First-principles data

Compound & Symmetry & Case & observed & Theory & Remark & Result \\
\hline
rhodonite (manganese metasilicate) & - & - & - & r2SCAN+U & - & Mn rms displacement from equilibrium along a, ⟨u_a²⟩^(1/2), at 298 K 0.092 angstrom; r.m.s. amplitude of vibration of manganese parallel to the b axis at 298 K 0.090 angstrom; Mn c-axis RMS displacement at 298 K 0.090 angstrom; Si rms displacement from equilibrium along a, ⟨u_a²⟩^(1/2), at 298 K 0.071 angstrom; r.m.s. amplitude of vibration of silicon parallel to the b axis at 298 K 0.073 angstrom; Si c-axis RMS displacement at 298 K 0.070 angstrom \\
Mg$_2$HfTaN$_4$ & No. 10 & - & - & SevenNet-0 (machine-learned potential) & without LO-TO splitting & ω$_{max}$(Γ) 538 cm⁻¹ \\
MnNi$_4$Au & No. 216 & - & - & r2SCAN & - & absorption cross section per unit volume of a small sphere in water from 400 to 700 nm 17 μm²/μm³; absorption cross section per unit volume of a small sphere in water from 700 to 1350 nm 4.7 μm²/μm³ \\
MgTi2O5 & Cmc21 & - & MgTi2O5 (Cmcm): highest zone-centre phonon = 784 cm⁻¹ (at room temperature, by Raman spectroscopy, on a powder) & r2SCAN & without LO-TO splitting & ω$_{max}$(Γ) 806 cm⁻¹ \\
Cu4FeAl3O8 & P2/m & - & - & r2SCAN+U & - & spin-spiral stabilization energy relative to the most stable collinear configuration 0.0 meV per magnetic atom; portion of the energy cost of twisting the magnetic order offset by frustrated couplings 85 %; deviation from collinearity of the nearest mutually rotated spins in the spin spiral 0.00 °; spin rotation per unit length along the spiral propagation direction 0 ° per nm \\
CrPd2Ag6 & C2/m & - & - & MS-PBEl & - & density of states N(E) averaged over approximately E$_F$ ± 0.2 eV 0.385 states/eV per atom; spin polarization around the Fermi energy 22.78 %; maximum local spin moment 3.711 μ_B \\
Mg$_5$AuGa$_2$ & No. 55 & - & - & r2SCAN & - & V/N 19.3 A^3/atom \\
CaCuZnGe$_2$ & No. 119 & - & - & r2SCAN & - & mean Ca Bader volume 13.8 Å³; mean Cu Bader volume 15.7 Å³; mean Zn Bader volume 15.2 Å³; mean Ge Bader volume 22.6 Å³ \\
Zr$_6$PdSb$_2$ & No. 189 & - & - & r2SCAN & - & average interband contribution to Im(ε) in the 800–2500 nm range 34 \\
Mo$_4$Ir$_5$Ge & No. 51 & - & - & r2SCAN & - & V/N 14.6 A^3/atom \\
Ti$_4$Pt$_2$Ga$_5$ & No. 10 & - & - & r2SCAN & - & worst-axis ρ$_{0λ}$ 44.7 ×10⁻¹⁶ Ω m² \\
Sc$_3$SiSe$_2$ & No. 15 & - & - & r2SCAN & - & pressure coefficient of the highest-frequency mode 4.8 cm-1/GPa; −d ln ω$_{max}$/d ln V 1.15; minimum Grüneisen coefficient of vibrational modes with wavenumbers of at least 50 cm-1 0.1; volumetric elastic modulus 84 GPa \\
Pd$_4$GeAs$_3$ & No. 6 & - & - & r2SCAN & - & bulk modulus K 119 GPa \\
MgScCuAg$_3$ & No. 160 & - & - & PET-OMat-S (machine-learned potential) & - & V/N 18.4 A^3/atom \\
K3SnTe3 & P21/c & - & - & r2SCAN+rVV10 & - & effective mass of electrons 1.10 m₀ \\
CaGa2Se4 & I422 & Ca vacancy, in the growth that favours it most & - & r2SCAN+rVV10 with HSE06 band edges & - & energy of defect formation with the Fermi level at the gap centre 0.34 eV \\
C$_4$H$_{10}$N$_4$Si & No. 4 & - & - & r2SCAN + spin-orbit coupling & - & r²SCAN energy gap with spin-orbit interaction 5.57 eV \\
CoGaF5 & C2/c & - & - & r2SCAN+U & - & mean combined spin moment of each Co atom and the polarization it induces 3 μ_B \\
In$_3$SnBi$_4$ & No. 12 & - & - & r2SCAN+rVV10 & - & electronic density of states at the Fermi level N(E$_F$) 0.47 per eV per atom \\
BiAlO$_3$ & No. 62 & - & - & r2SCAN & - & computed minimum direct band gap with spin-orbit coupling 2.53 eV \\
InGa$_4$AsN$_3$Sb & No. 8 & - & - & HSE06 & doubtful: it includes the strain energy of another functional's geometry & InGa$_4$As$_4$Sb–InGa$_4$N$_4$Sb mixing energy (Cm endmembers as reference) 109.2 meV per atom \\
V$_4$Fe$_2$N & No. 227 & - & - & r2SCAN & metallic, and in good metals electrons carry most of the heat & B/G 1.53; longitudinal sound velocity 7.40 km s⁻¹; shear wave velocity 4.37 km s⁻¹; mean sound speed 4.84 km s⁻¹; Debye temperature T$_D$ 640 K; lower limit of lattice thermal conductivity 1.8 W/m-K \\
hexagonal MoTe$_2$(0001) covered by rhombohedral KPrTe$_2$(0001) & - & - & - & r2SCAN+rVV10 & - & work of separation per unit area 0.225 J m-2; shortest interatomic distance across the interface 3.46 angstrom; interface dipole potential -1.53 eV \\
LaTiPt$_2$Zn & No. 119 & (100) slab, 8.1 Å thick film & - & PBEsol & - & γ$_{surf}$ 1.49 J m-2 \\